hexagonal K7Mn2O6Br3 (No. 174) was studied in r2SCAN, where its site magnetic moment (max.) equals 2.40 μ_B, its net magnetization equals 0.00 T and its energy gain of the FM state over the most stable alternative spin configuration equals -171 meV per magnetic atom.
Within r²SCAN+rVV10, orthorhombic FeCrS3 (No. 62) is found to have a site magnetic moment (max.) of 3.33 μ_B, a net magnetization of 0.00 T and an energy gain of the FM state over the most stable alternative spin configuration of -243 meV per magnetic atom.
Within r2SCAN, Ti2ReNi (Fm-3m) is found to have a site magnetic moment (max.) of 0.48 μ_B, a net magnetization of 0.00 T, an abs(P(EF)) of 0.0 % and an energy gain of the FM state over the most stable alternative spin configuration of -10.3 meV per magnetic atom.
Within r²SCAN+U, orthorhombic TlFeCrF6 (No. 74) (remark: the magnetic order is undecided) is found to have a site magnetic moment (max.) of 3.46 μ_B, a net magnetization of 0.00 T and an energy gain of the FM state over the most stable alternative spin configuration of -12 meV per magnetic atom.
orthorhombic LiEu2CuGe2 (No. 44) was studied in PBE, where its site magnetic moment (max.) equals 6.71 μ_B, its net magnetization equals 0.00 T, its abs(P(EF)) equals 0.0 % and its energy gain of the FM state over the most stable alternative spin configuration equals -15 meV per magnetic atom.
Within r²SCAN+U, orthorhombic Ba4MnNbO8 (No. 65) is found to have a site magnetic moment (max.) of 3.39 μ_B, a net magnetization of 0.00 T and an energy gain of the FM state over the most stable alternative spin configuration of -3 meV per magnetic atom.
monoclinic FePO4 (P21/c) was studied in r²SCAN+U, where its site magnetic moment (max.) equals 3.90 μ_B, its net magnetization equals 0.00 T and its energy gain of the FM state over the most stable alternative spin configuration equals -29 meV per magnetic atom. Measurements on FePO4 (Pnma) find an ordered moment of 4.15 μB (for Fe, at 2 K, by neutron diffraction, on a powder).
Within r2SCAN, rhombohedral U5CN3 (No. 160) (remark: the magnetic order is undecided) is found to have a site magnetic moment (max.) of 1.73 μ_B, a net magnetization of 0.00 T, an abs(P(EF)) of 0.0 % and an energy gain of the FM state over the most stable alternative spin configuration of -4 meV per magnetic atom.
Within r²SCAN+U, trigonal BiCrIrO6 (No. 149) is found to have a site magnetic moment (max.) of 2.23 μ_B, a net magnetization of 0.00 T and an energy gain of the FM state over the most stable alternative spin configuration of -146 meV per magnetic atom.
Within r²SCAN+rVV10, trigonal VWSe2Cl2 (No. 156) is found to have a site magnetic moment (max.) of 2.33 μ_B, a net magnetization of 0.00 T and an energy gain of the FM state over the most stable alternative spin configuration of -177 meV per magnetic atom.
trigonal La2I3 (No. 164) was studied in r²SCAN+rVV10 (remark: the magnetic order is undecided), where its site magnetic moment (max.) equals 0.14 μ_B, its net magnetization equals 0.00 T, its abs(P(EF)) equals 0.0 % and its energy gain of the FM state over the most stable alternative spin configuration equals -1 meV per magnetic atom.
triclinic MnTcO3 (No. 2) was studied in r²SCAN+U, where its site magnetic moment (max.) equals 4.06 μ_B, its net magnetization equals 0.00 T and its energy gain of the FM state over the most stable alternative spin configuration equals -106.3 meV per magnetic atom.
Within r2SCAN, bcc Cr is found to have a site magnetic moment (max.) of 2.51 μ_B, a net magnetization of 0.00 T, an abs(P(EF)) of 0.0 % and an energy gain of the FM state over the most stable alternative spin configuration of -260.3 meV per magnetic atom. As measured, it has an ordered moment of 0.59 μB (for Cr).
monoclinic K2NiO3 (No. 15) was studied in r²SCAN+U, where its site magnetic moment (max.) equals 1.22 μ_B, its net magnetization equals 0.00 T and its energy gain of the FM state over the most stable alternative spin configuration equals -37 meV per magnetic atom.
Within r2SCAN, tetragonal Gd2VO4(AsO4) (No. 119) (remark: the magnetic order is undecided) is found to have a site magnetic moment (max.) of 6.88 μ_B, a net magnetization of 0.00 T and an energy gain of the FM state over the most stable alternative spin configuration of -1 meV per magnetic atom.
Within r2SCAN, tetragonal CaMo2O4 (No. 119) is found to have a site magnetic moment (max.) of 1.04 μ_B, a net magnetization of 0.00 T and an energy gain of the FM state over the most stable alternative spin configuration of -395 meV per magnetic atom.
Within r2SCAN, tetragonal SrLuMn4P4 (No. 123) is found to have a site magnetic moment (max.) of 3.20 μ_B, a net magnetization of 0.00 T, an abs(P(EF)) of 0.0 % and an energy gain of the FM state over the most stable alternative spin configuration of -82 meV per magnetic atom.
Within r²SCAN+U+rVV10, monoclinic Mn4SiO4(TeO3)Br2 (No. 11) is found to have a site magnetic moment (max.) of 4.24 μ_B, a net magnetization of 0.00 T and an energy gain of the FM state over the most stable alternative spin configuration of -20 meV per magnetic atom.
Within HSE06, orthorhombic PtO(OH) (No. 31) is found to have a site magnetic moment (max.) of 0.43 μ_B, a net magnetization of 0.00 T and an energy gain of the FM state over the most stable alternative spin configuration of -7 meV per magnetic atom.
Within r2SCAN, orthorhombic Cu2Mn2GeTe4 (No. 42) is found to have a site magnetic moment (max.) of 4.27 μ_B, a net magnetization of 0.00 T and an energy gain of the FM state over the most stable alternative spin configuration of -76 meV per magnetic atom.
monoclinic SrMnO4 (No. 14) was studied in r²SCAN+U (remark: the magnetic order is undecided), where its site magnetic moment (max.) equals 0.85 μ_B, its net magnetization equals 0.14 T and its energy gain of the FM state over the most stable alternative spin configuration equals 0.8 meV per magnetic atom.